We ran DFT (PBEsol) on orthorhombic tin dioxide (SnO2) (Pbca, No. 61) (+1% isotropic strain within the (001) plane) and found that its cell volume per atom is 11 Å³ per atom. In the lab, unstrained SnO2 (P42/mnm) shows a volume of 11.91 Å³/atom (diffraction).
When orthorhombic Zn3AuAg3 (Cmmm, No. 65) is calculated with r2SCAN meta-GGA, the computed fundamental gap including spin–orbit effects is 0.00 eV.
When orthorhombic Al2GaBP4 (Pmm2, No. 25) is calculated with r2SCAN meta-GGA, the lowest zone-center optical phonon frequency (negative if imaginary) is 108.3 cm-1, the mean κ_lat (T = 300 K) is 35.76 W/(m K) and the average lattice thermal conductivity of the isotopically pure crystal at 300 K is 36.66 W/(m K).
We ran r2SCAN+U on monoclinic URb3I2Cl6 (C2/m, No. 12) and found that its magnitude of the spin contribution to the uranium magnetic moment in the presence of SOC is 1.07 μB and its spin contribution to the total magnetic moment with SOC is 0.93 μB per formula unit.
We ran DFT (PBEsol) on γ-indium monoselenide (R3m, No. 160) and found that its formation enthalpy is -0.5 eV/atom. Experimentally, it has a formation enthalpy of -0.6115 eV/atom (rhombohedral, 298 K).
When BaFe2GeSe6 (I222) is calculated with r2SCAN meta-GGA, the formation enthalpy is -0.8 eV/atom.
When Heusler ScPd2Sn (Fm-3m) is calculated with PBEsol + spin-orbit coupling, the phonon energy at 50% accumulation of the 77 K electrical resistivity is 6.4 meV.
When orthorhombic AlRuMo2 (Immm, No. 71) is calculated with r2SCAN meta-GGA, the unsigned quadrupole coupling constant (QCC) of Ru is 73.7 MHz, the highest-frequency Ru NQR line is 20.3 MHz, the Vzz at the Al nucleus is -0.65 ×10²¹ V/m², the quadrupole asymmetry parameter for aluminum is 0.99, the unsigned quadrupole coupling constant (QCC) of Al is 2.32 MHz and the highest-frequency Al NQR line is 0.614 MHz.